Simulation summary

| Compound | Symmetry | Case | Functional | Remark | Result | experimental value |
|---|---|---|---|---|---|---|
| PrP5 | P21/m, No. 11 | - | r2SCAN meta-GGA | - | mean electron mass 0.49 m_e | - |
| Rb2ZrSe3 | Cmcm, No. 63 | - | r2SCAN+rVV10 | - | energy above hull 0.0 meV/atom; cohesive energy 4.21 eV/atom; density 4.07 g/cm³ | - |
| Pt2PbSn | Fdd2, No. 43 | - | r2SCAN meta-GGA | - | volume 21.3 Å³/atom | - |
| InB2P2Sb | P3m1, No. 156 | - | vdW-DF3-opt1 | - | volume 18.2 Å³/atom | - |
| film of P-31m InSiTe3(0001) on P-3m1 TiS2(0001), coincidence cell 2 | - | - | r2SCAN+rVV10 with HSE06 band edges | - | valence offset (film less substrate) 0.221 eV; conduction offset (film less substrate) 0.480 eV | - |
| Zr4O2N3 | R-3m, No. 166 | (0001)-oriented surface | r2SCAN meta-GGA | - | work function 4.30 eV | - |
| Li3CeBi2 | P-3m1, No. 164 | - | r2SCAN meta-GGA | without LO-TO splitting | top optical phonon 352 cm-1 | - |
| a-HfTaSiOx (Hf:Ta:Si = 53:25:22) | - | - | r2SCAN+rVV10 | a learned potential made the glass | density 7.29 g/cm³ | - |
| Cu3SiS4 | Pmn21, No. 31 | - | r2SCAN meta-GGA | - | absorption of a small sphere in water (400 to 700 nm) 1.7 μm²/μm³; absorption of a small sphere in water (700 to 1350 nm) 15 μm²/μm³ | - |
| Zr2PS2 | R-3m, No. 166 | - | r2SCAN+rVV10 | - | bulk modulus 52 GPa | - |
| Ni8Zn | I4/mmm | - | r2SCAN meta-GGA | - | log moment slope with log volume 0.80; hydrostatic bulk modulus 209 GPa | - |
| MoSeS | P-3m1, No. 164 | F_Se | r2SCAN+rVV10 with HSE06 band edges | - | zero phonon line (electron capture at charge +1) 0.89 eV; relaxation energy (electron capture at charge +1) 0.31 eV; mean phonon energy (electron capture at charge +1) 24 meV; lower bound on the Huang Rhys factor (electron capture at charge +1) 13.2; classical barrier to nonradiative capture (electron capture at charge +1) 0.27 eV; emission peak if radiative (electron capture at charge +1) 0.58 eV | - |
| a-Ge–Te–Se (21 at.% Ge, 51 at.% Te and 28 at.% Se) | - | - | r2SCAN+rVV10 | a learned potential made the glass; this method failed its lab check; its conductivities tend to be low | Allen-Feldman thermal conductivity (600 K) 0.125 W/(m K) | - |
| ZrPoS | P3m1, No. 156 | - | r2SCAN+rVV10 | - | mean Bader basin volume (Zr) 14.3 Å³; mean Bader basin volume (Po) 39.4 Å³; mean Bader basin volume (S) 29.8 Å³ | - |
| amorphous zirconium scandium oxide (Sc/(Zr+Sc) = 0.14) | - | - | r2SCAN+rVV10 | a learned potential made the glass | density 5.359 g/cm³; Young's modulus 147.683 GPa; mean coordination of the cations 6.542; mean bond length 2.134 Å; formation energy -3.683 eV/atom | - |
| La2Fe2Si2C | C2/m | - | r2SCAN meta-GGA | - | bulk modulus 80 GPa | - |
| Ba3AuP | P21/m | - | r2SCAN+rVV10 | - | plasma frequency 1.51 eV; rms Fermi velocity 2.61 ×10⁵ m/s; resistivity times mean free path 61.8 ×10⁻¹⁶ Ω m²; lowest plasma frequency 1.35 eV; highest plasma frequency 1.64 eV; resistivity times mean free path along best axis 53.1 ×10⁻¹⁶ Ω m² | - |
| Lu(OH)2Cl | P21/m, No. 11 | temperature: 300 K | r2SCAN+rVV10 | - | median free path (heat carriers) 29 nm; median speed (heat carriers) 2.3 km/s; median lifetime (heat carriers) 11 ps | - |
| C18H13BrO2S | P21, No. 4 | - | r2SCAN+rVV10 | - | electrons per atom (filled shells, S 3p) 3.7; band centre from the valence band top (filled shells, S 3p) -3.50 eV; electrons per atom (filled shells, Br 4p) 5.0; band centre from the valence band top (filled shells, Br 4p) -2.91 eV | - |
| Sr5Si3/ZnSe(110) | - | - | r2SCAN with HSE06 band edges | this method failed its lab check | electron barrier 0.66 eV; hole barrier 1.63 eV | - |
| I4/mmm WSi2(110) on Pbca PdS2(001) | - | - | r2SCAN+rVV10 | this method failed a lab check: work of separation | work of separation 1.37 J/m² | - |
| ilmenite-type ZnSiO3 | - | uniaxially strained by -1.5% along [1-100] | MACE-MPA-0 (machine-learned potential) | - | lowest optical phonon at the zone centre (negative if imaginary) 127.8 cm⁻¹ | - |
| K2Cu(CO3)2 | Fdd2, No. 43 | (100)-oriented surface, terminated by O over KCO, O and Cu, from the bulk band edges | r2SCAN meta-GGA | - | surface electron affinity 3.82 eV | - |
| Pm-3m LaAlO3(110) on Fm-3m Ni(100) | - | - | r2SCAN+rVV10 | this method missed its lab check | static permittivity of the film's bulk crystal along the normal 29.5; electronic permittivity of the film's bulk crystal along the normal 4.48 | - |
| half-Heusler LiMgSb | F-43m, No. 216 | - | r2SCAN+rVV10 | - | bulk modulus 41 GPa | - |
| C12H14Cl4N2O2U | P-1, No. 2 | - | r2SCAN meta-GGA | - | r2SCAN gap without the coupling 2.63 eV | - |
| RbLiUTe3 | P21/m, No. 11 | - | HSE06 hybrid DFT | - | computed least direct gap 1.55 eV | - |
| CrVO4-type InPO4 | - | - | r2SCAN meta-GGA | - | electrons per atom (filled shells, In 5s) 0.5; band centre from the valence band top (filled shells, In 5s) -6.10 eV; electrons per atom (filled shells, In 5p) 0.7; band centre from the valence band top (filled shells, In 5p) -4.43 eV; electrons per atom (filled shells, P 3p) 1.0; band centre from the valence band top (filled shells, P 3p) -4.82 eV | - |
| KTaSBr4 | C2, No. 5 | - | r2SCAN+rVV10 | - | volume 29.7 Å³/atom | - |
| In36RuTe17Se18 | Cm, No. 8 | - | r2SCAN+rVV10 | - | bulk modulus 27 GPa | - |
| AgAuS2 | C2/m | - | LDA (VWN) | - | density of states within about 0.2 eV of the Fermi level 0.130 states/eV per atom | - |
| Ti4O7 | P-1, No. 2 | - | PET-OMat (a learned potential that was trained on PBE), at its own relaxed structure and not DFT's | - | volume 10.8 Å³/atom | volume 10.59 Å³/atom (diffraction) |